Benchmark for Re3As7 (Im-3m)

Formation energy. Experiment gives -95.395 kJ/mol, or -0.09887 eV/atom (formation enthalpy, single crystal, 298.15 K) and -22.8 kcal/mol, or -0.0989 eV/atom (formation enthalpy, 298 K). Calculations give -0.106 eV/atom with r2SCAN+rVV10, -0.119 eV/atom with DFT (PBEsol), -0.064 eV/atom with DFT (PBE) and -0.076 eV/atom with r2SCAN meta-GGA.

Volume. In the lab it is 16.54 Å³/atom (diffraction) and 16.55 Å³/atom (diffraction). Calculations give 17 Å³/atom with r2SCAN meta-GGA, 16.74 Å³/atom with DFT (PBEsol), 16.84 Å³/atom with r2SCAN+rVV10 and 17.33 Å³/atom with DFT (PBE).

Heat capacity at 300 K. Experiment gives 248.64 J/(mol K) (heat capacity, single crystal, 298.15 K). Calculations give 239 J/(K mol Re3As7) with PBEsol, quasi-harmonic to first order, at constant pressure, with the electrons' part, if any.